[PBE+D3, Reuss's bound, as under hydrostatic pressure] α-As2Te3 (C2/m): compression modulus = 33 GPa; vs measured: bulk modulus 24 GPa (powder, high-pressure X-ray diffraction)
[r²SCAN] Cu7Ag (Cmmm): compression modulus = 153 GPa
[r²SCAN] Sc2AlSi2 (P4/mbm): compression modulus = 108 GPa
[r²SCAN] ordered Hg0.5Zn0.5S (P3m1): compression modulus = 65 GPa